Within r²SCAN, TiPN₃ (Amm2) is found to have a heat capacity at 50 K and constant volume of 5.5 J/(mol K), a heat capacity at 100 K and constant volume of 22.0 J/(mol K), a heat capacity at 200 K and constant volume of 54.0 J/(mol K), a heat capacity at 298 K and constant volume of 76.5 J/(mol K), a heat capacity at 600 K and constant volume of 107.0 J/(mol K) and a heat capacity at 1000 K and constant volume of 117.5 J/(mol K).

GaSrTeO₅ (C2/c) was studied in r²SCAN, where its E_hull equals 115 meV/atom, its crystal binding energy relative to isolated atoms equals 4.57 eV atom⁻¹, its DOS(EF) equals 0.08 per eV per atom, its band value of the electronic specific heat coefficient equals 1.60 mJ/(mol K²), its mass density equals 5.36 g cm⁻³ and its formation energy with SOC equals -1.923 eV atom⁻¹.

Within PBEsol+DMFT, Mo₅Mn₄Ta (P4/mmm) (remark: doubtful: the result may owe much to the strain of another method's geometry) is found to have a γel of 107.6 mJ/(mol K²).

GaIn₁₂Ca₃ (P4/mmm) was studied in r²SCAN, where its crystal binding energy relative to isolated atoms equals 2.65 eV atom⁻¹, its DOS(EF) equals 0.38 per eV per atom, its band value of the electronic specific heat coefficient equals 14.2 mJ/(mol K²) and its mass density equals 6.41 g cm⁻³.

Ba2Cu2Sn (C2/c) was studied in r²SCAN, where its E_hull equals 169 meV/atom, its crystal binding energy relative to isolated atoms equals 3.32 eV atom⁻¹, its DOS(EF) equals 0.09 per eV per atom, its band value of the electronic specific heat coefficient equals 1.10 mJ/(mol K²), its mass density equals 6.20 g cm⁻³ and its formation energy with SOC equals -0.293 eV atom⁻¹.

Within r²SCAN, Fe₄Nb₅P₄ (I4/m) is found to have an E_hull of 1 meV/atom, a crystal binding energy relative to isolated atoms of 5.71 eV atom⁻¹, a DOS(EF) of 0.48 per eV per atom, a band value of the electronic specific heat coefficient of 14.7 mJ/(mol K²) and a mass density of 7.59 g cm⁻³.

Within PBEsol+DMFT, a (0001) film of Pd3Ni (about 9 Å thick, with Zn for the outermost Pd) is found to have a γel of 8.544 mJ/(mol K²).

AgPd₂As (Fm3̄m) (cell parameters taken from Pd₂AgSb) was studied in PBEsol+DMFT, where its γel equals 3.876 mJ/(mol K²).

Within r²SCAN, Mg3Zn2Ga (Cmmm) is found to have an E_hull of 77 meV/atom, a crystal binding energy relative to isolated atoms of 1.90 eV atom⁻¹, a DOS(EF) of 0.32 per eV per atom, a band value of the electronic specific heat coefficient of 4.44 mJ/(mol K²) and a mass density of 4.26 g cm⁻³.

Within r²SCAN, Al₂Ca₃Ge₃ (Pnma) is found to have an E_hull of 0.0 meV/atom, a crystal binding energy relative to isolated atoms of 3.76 eV atom⁻¹, a DOS(EF) of 0.03 per eV per atom, a band value of the electronic specific heat coefficient of 0.64 mJ/(mol K²) and a mass density of 3.57 g cm⁻³.

Within r2SCAN+rVV10, a-HfBaTiOx (Hf:Ba:Ti = 51:28:21) (remark: a learned potential made the glass) is found to have a vibrational contribution to the entropy at 300 K of 2.73 k_B per atom and a zero point energy EZP of 63.3 meV/atom.

Co3Sn2 with Zn on 3 of 8 Sn sites was studied in r²SCAN (remark: it fails the test of stability), where its relative volume change upon formation from the pure elements equals -6.11 %, its enthalpy of formation from the elements equals 0.0748 eV/atom and its energy relative to competing phases equals 0.093 eV/atom.

CuPdV₃ (I4mm) was studied in PBEsol+DMFT, where its γel equals 11.060 mJ/(mol K²).

Mn2VSbO6 (P21/c) was studied in r2SCAN+U, where its vibrational entropy S_vib at T = 50 K equals 9 J/(mol K), its vibrational entropy S_vib at T = 100 K equals 43 J/(mol K), its vibrational entropy S_vib at T = 200 K equals 122 J/(mol K), its vibrational entropy S_vib at T = 298 K equals 191 J/(mol K), its vibrational entropy S_vib at T = 600 K equals 342 J/(mol K) and its vibrational entropy S_vib at T = 1000 K equals 464 J/(mol K).

amorphous gallium aluminum oxide (Al/(Ga+Al) = 0.26) was studied in r2SCAN+rVV10 (remark: a learned potential made the glass), where its vibrational contribution to the entropy at 300 K equals 2.07 k_B per atom and its zero point energy EZP equals 76.8 meV/atom.

Within r2SCAN+U, RbAg2FeV2O8 (P-3) is found to have a vibrational entropy S_vib at T = 50 K of 42 J/(mol K), a vibrational entropy S_vib at T = 100 K of 119 J/(mol K), a vibrational entropy S_vib at T = 200 K of 252 J/(mol K), a vibrational entropy S_vib at T = 298 K of 353 J/(mol K), a vibrational entropy S_vib at T = 600 K of 564 J/(mol K) and a vibrational entropy S_vib at T = 1000 K of 735 J/(mol K).

Within PBEsol+DMFT, a (001)-cut slab of RhTa (approximately 11 Å in thickness, {0001}-oriented in the parent hexagonal frame, cobalt in place of the outermost rhodium) is found to have a γel of 5.862 mJ/(mol K²).

MnRh5B2 (Immm) was studied in r²SCAN, where its E_hull equals 28 meV/atom, its crystal binding energy relative to isolated atoms equals 5.69 eV atom⁻¹, its DOS(EF) equals 0.68 per eV per atom, its band value of the electronic specific heat coefficient equals 12.88 mJ/(mol K²) and its mass density equals 10 g cm⁻³.

Sr₂Ge₃O₈ (C2/m) was studied in r2SCAN, harmonic, where its upper bound over lower bound of the lowest forbidden phonon frequency range (DFT-r2SCAN, 1 if there is none) equals 1, its zero-point energy EZP from r2SCAN phonons equals 69.6 meV/atom and its entropy of lattice vibrations at 298 K at the r2SCAN level equals 242 J/(mol K).

Within r²SCAN, IrDySi (Pnma) is found to have a vibrational entropy S_vib at T = 50 K of 11.7 J/(mol K), a vibrational entropy S_vib at T = 100 K of 36.3 J/(mol K), a vibrational entropy S_vib at T = 200 K of 75.0 J/(mol K), a vibrational entropy S_vib at T = 298 K of 101.7 J/(mol K), a vibrational entropy S_vib at T = 600 K of 151.8 J/(mol K) and a vibrational entropy S_vib at T = 1000 K of 189.6 J/(mol K).

Within r2SCAN+rVV10, Na₂K₂RbAs₄ (C2/m) is found to have an E_hull of 0.0 meV/atom, a crystal binding energy relative to isolated atoms of 2.49 eV atom⁻¹, a DOS(EF) of 0.14 per eV per atom, a band value of the electronic specific heat coefficient of 2.97 mJ/(mol K²) and a mass density of 3.15 g cm⁻³.

Within r2SCAN+rVV10, AuCs₄I₇ (C2/m) is found to have an E_hull of 80 meV/atom, a crystal binding energy relative to isolated atoms of 2.60 eV atom⁻¹, a DOS(EF) of 0.15 per eV per atom, a band value of the electronic specific heat coefficient of 4.1 mJ/(mol K²), a mass density of 4.36 g cm⁻³ and a formation energy with SOC of -1.158 eV atom⁻¹.

CuMg₄ (I4/m) was studied in r²SCAN, where its E_hull equals 44 meV/atom, its crystal binding energy relative to isolated atoms equals 2.16 eV atom⁻¹, its DOS(EF) equals 0.30 per eV per atom, its band value of the electronic specific heat coefficient equals 3.60 mJ/(mol K²) and its mass density equals 2.75 g cm⁻³.

Within r²SCAN, Sc₂Se (Pnma) is found to have an E_hull of 25 meV/atom, a crystal binding energy relative to isolated atoms of 4.73 eV atom⁻¹, a DOS(EF) of 0.72 per eV per atom, a band value of the electronic specific heat coefficient of 5.10 mJ/(mol K²) and a mass density of 4.55 g cm⁻³.

In₃Te₂Se₂ (C2/m) was studied in r2SCAN+rVV10, where its E_hull equals 34 meV/atom, its crystal binding energy relative to isolated atoms equals 3.14 eV atom⁻¹, its DOS(EF) equals 0.20 per eV per atom, its band value of the electronic specific heat coefficient equals 3.36 mJ/(mol K²), its mass density equals 6.47 g cm⁻³ and its formation energy with SOC equals -0.511 eV atom⁻¹.

Within r²SCAN, CdRb₅F₈ (I4̄) is found to have an E_hull of 69 meV/atom, a crystal binding energy relative to isolated atoms of 3.42 eV atom⁻¹, a DOS(EF) of 0.74 per eV per atom, a band value of the electronic specific heat coefficient of 24.2 mJ/(mol K²) and a mass density of 4.51 g cm⁻³.

Within PET-OMAD-S (machine-learned potential), ordered Ta₀.₅Nb₀.₅W₀.₅Mo₀.₅ (F4̄3m) is found to have a minimum optical phonon frequency ω_min at the Γ point (imaginary modes negative) of 156.1 cm⁻¹, an αV/3 (300 K) of 6.481 10⁻⁶/K, a Grüneisen γ(300 K) of 1.760, a Cp(300 K) of 47.86 J/(mol K) and an entropy at 298.15 K of 67.28 J/(mol K).

Within PET-OMAD, anharmonic (SCPH), at 300 K, on a structure that the potential relaxed and DFT didn't, Ti₄N₃ (Cmmm) (temperature: 300) is found to have a SCPH atomic volume at 300 K using a machine learning interatomic potential of 10.59 A^3/atom and a vibrational entropy at 300 K by SCPH in a learned potential of 105.0 J/(mol K).

In2S3 (Cmc21) was studied in r2SCAN+rVV10, where its heat capacity at 50 K and constant volume equals 35.5 J/(mol K), its heat capacity at 100 K and constant volume equals 70.0 J/(mol K), its heat capacity at 200 K and constant volume equals 103.5 J/(mol K), its heat capacity at 298 K and constant volume equals 114.0 J/(mol K), its heat capacity at 600 K and constant volume equals 122.0 J/(mol K) and its heat capacity at 1000 K and constant volume equals 123.5 J/(mol K). Measurements on In2S3 (I41/amd) find a heat capacity of 118 J/(mol K) (298.15 K, evaluated compilation).

Within r²SCAN, Pt₂ZrSr (P4/mmm) is found to have an E_hull of 67 meV/atom, a crystal binding energy relative to isolated atoms of 5.70 eV atom⁻¹, a DOS(EF) of 0.51 per eV per atom, a band value of the electronic specific heat coefficient of 4.84 mJ/(mol K²), a mass density of 10.84 g cm⁻³ and a formation energy with SOC of -0.954 eV atom⁻¹.

Within r²SCAN, Ag₄Ca₃Si₄ (Immm) is found to have an E_hull of 79 meV/atom, a crystal binding energy relative to isolated atoms of 3.64 eV atom⁻¹, a DOS(EF) of 0.42 per eV per atom, a band value of the electronic specific heat coefficient of 10.8 mJ/(mol K²) and a mass density of 4.80 g cm⁻³.

Within r²SCAN, ZnRhRuSi (F4̄3m) is found to have an E_hull of 19 meV/atom, a crystal binding energy relative to isolated atoms of 5.06 eV atom⁻¹, a DOS(EF) of 0.25 per eV per atom, a band value of the electronic specific heat coefficient of 2.32 mJ/(mol K²) and a mass density of 9.72 g cm⁻³.